Simulation summary

r2SCAN+rVV10 gives C2H5N2Cl (Cmc21) an atomic volume of 10.4 Å³/atom. r²SCAN gives Au2 Ti3 V3 (R32) (remark: metallic, and in good metals electrons carry most of the heat) a B/G of 1.70, a longitudinal wave velocity of 5.32 km/s, a sound velocity v<sub>T</sub> (shear mode) of 3.06 km/s, an average sound velocity of 3.39 km/s, a T<sub>D</sub> of 405 K and a theoretical minimum κ<sub>L</sub> of 1.0 W/(m·K). evGW0@r2SCAN gives B-niobia (C2/c) a calculated lowest direct bandgap of 4.378 eV. As measured, Nb2O5 (orthorhombic, Pbam) has a band gap of 3.5 eV. r²SCAN gives copper disulphide (CuS<sub>2</sub>) (C2/m) a shear elastic modulus of 28.6 GPa, a Young's modulus E of 76.8 GPa, a Poisson's ratio ν of 0.34, a calculated density of 4.24 g cm⁻³, a bulk modulus of 77.8 GPa and a universal elastic anisotropy (A<sub>U</sub>) of 1.4. In experiments on CuS2 (Pa-3), the bulk modulus is 98.8 GPa (powder, X-ray diffraction to 7 GPa). In experiments on CuS2 (pyrite type, Pa-3), the density is 4.24 g/cm³. r²SCAN gives Ca8 Ga1 In2 (C2/m) a shear elastic modulus of 19.7 GPa, a Young's modulus E of 47.7 GPa, a Poisson's ratio ν of 0.21, a calculated density of 2.87 g cm⁻³, a bulk modulus of 27.2 GPa and a universal elastic anisotropy (A<sub>U</sub>) of 0.61. PBEsol gives Al1 Mn1 Si1 (I4mm) (remark: doubtful) a reciprocal of the direction-averaged inverse hole effective mass of 1.084 m₀. r²SCAN gives CaFeCuAs2 (P3m1) a calculated VBM–CBM gap of 0.00 eV. r²SCAN gives the (11-20) surface of lanthanum fluoroselenide (LaSeF) (P6<sub>3</sub>/mmc) (film thickness 4.2 Å) a calculated VBM–CBM gap of 2.33 eV. Experimentally, bulk LaSeF (P63/mmc) has a band gap of 2.81 eV (powder, diffuse reflectance). r²SCAN gives Au5 Cu4 Ge1 (P4/mmm) a Fermi-level DOS projected onto Cu 3d orbitals (per eV per Cu atom) of 0.11, a Fermi-level DOS projected onto Au 5d orbitals (per eV per Au atom) of 0.090, a Fermi-level DOS projected onto Ge 4s orbitals (per eV per Ge atom) of 0.072 and a Fermi-level DOS projected onto Ge 4p orbitals (per eV per Ge atom) of 0.42. r²SCAN gives TiPd2Au6 (C2/m) a calculated VBM–CBM gap of 0.00 eV. r²SCAN predicts that Ga3 Mg2 Pt1 (P6<sub>3</sub>/mmc) has a CIELAB lightness L* of 85, a color coordinate a* of -1, a CIELAB yellow-blue coordinate b* of 4 and a C* value in CIELAB color space of 4. r²SCAN gives a (010)-oriented Br3 Cs1 K2 surface (Immm) (film thickness 13.7 Å) a surface electron affinity of 1.07 eV. SCAN predicts that Si1 Ti1 V1 (P4/nmm) (in the unit cell of ZrTiSi) has an electronic density of states near the Fermi level (within about 0.2 eV) of 1.121 states/eV per atom. r2SCAN+rVV10 with HSE06 band edges predicts that H in an interstitial position in As1 Bi2 Ca6 P1 (P2<sub>1</sub>/c) has a (+/-) thermodynamic transition level above the valence band edge of 0.45 eV and a (+/-) thermodynamic transition level below the conduction band edge of 0.92 eV. r²SCAN predicts that a (10-10)-oriented Cu1 Nd3 S7 Sn1 surface (P6<sub>3</sub>) (a half layer of Cu termination above S, from the bulk band edges) (remark: 4f levels left out) has a surface ionisation energy of 5.71 eV. evGW@r2SCAN gives C1 Cl1 N1 (Pmmn) a calculated VBM–CBM gap of 10.81 eV. r²SCAN gives Mg2 Nb1 Pt3 (P4/mmm) a Nb 4d PDOS per atom integrated over occupied states of 4.2, a DOS-weighted average of E − E<sub>F</sub> over occupied Nb 4d states of -2.71 eV, a Pt 5d PDOS per atom integrated over occupied states of 9.2 and a DOS-weighted average of E − E<sub>F</sub> over occupied Pt 5d states of -3.74 eV. r2SCAN + spin-orbit coupling gives Fe3 Si1 Y2 (P6<sub>3</sub>/mmc) an orbital moment per Y atom (M ∥ c) of -0.002 μ_B and an orbital moment of Y for a-axis magnetisation of -0.002 μ_B. r2SCAN+rVV10 with HSE06 band edges gives tetragonal CuInS<sub>2</sub> (101) with a hexagonal MoS<sub>2</sub> (0001) overlayer a valence band offset ΔE<sub>v</sub> (positive if lower in CuInS<sub>2</sub>) of 0.00 eV and a conduction band offset ΔE<sub>c</sub> (positive if lower in CuInS<sub>2</sub>) of 0.26 eV. r2SCAN+rVV10 with HSE06 band edges gives a N-for-O substitution in caesium peroxide (Cs<sub>2</sub>O<sub>2</sub>) (Immm) (at the allowed chemical potentials that minimize its formation energy) a formation energy (E<sub>F</sub> = E<sub>g</sub>/2) of 1.33 eV. r2SCAN+rVV10 predicts that Ag2 Cd1 Mg2 Te4 (P-3m1) has an atomic volume of 25.8 Å³/atom. PBEsol+DMFT predicts that Fe4 Mn1 V5 (P4/mmm) (+3% equibiaxial strain in (001)) has a largest persistent d-electron local moment in the paramagnet of 0.666 μ_B, an instantaneous d-shell moment (maximum over sites) of 1.881 μ_B and a quasiparticle mass renormalization of 1.713. TPSS predicts that W2FeB2 (P4/mbm) (+1.5% uniaxial strain along [001]) has an atomic volume of 10.5 Å³/atom. r²SCAN predicts that the (001) surface of Ti2NbBi (P4/mmm) (ending in half a plane of Bi over Ti) has an outward displacement of the outermost Bi atoms relative to the slab centre of -0.02 angstrom.